compound, symmetry, system, experimental value, functional, V/N [A^3/atom]
TlLaSe2, Fm-3m, -, -, HSEsol, 25
K₂S, Fm-3m, +1% strain applied along the [111] axis, unstrained K2S (Fm-3m): volume 33.65 Å³/atom (diffraction), PBE, 35
ScZrCoSi, Amm2, -, -, r²SCAN, 17
Th₃Bi₂Te, P4/mmm, -, -, r2SCAN+rVV10, 30
K₂H₂TeO₅, P-1, -, -, r²SCAN, 15
Ge(NH₃)F₂, Cm, -, -, HSE06+D3, 12
wurtzite GaN, P63mc, -2% uniaxial strain along [0001], unstrained GaN (P63mc): volume 11.52 Å³/atom (diffraction), PET-OMAD-S (machine-learned potential), 11
Cu3Au-type Pt₃Sn, -, -, volume 16.00 Å³/atom (diffraction), PBEsol, 16
Mg₂CdO₃, P-3m1, -, -, PET-OMat-S (machine-learned potential), 11
ZrSe2S, P21/m, -, -, r²SCAN, 24
RbFeTi₃O₈, Amm2, -, -, r²SCAN, 14
CeOs₄B₄, P4₂/nmc, -, -, PBE, 12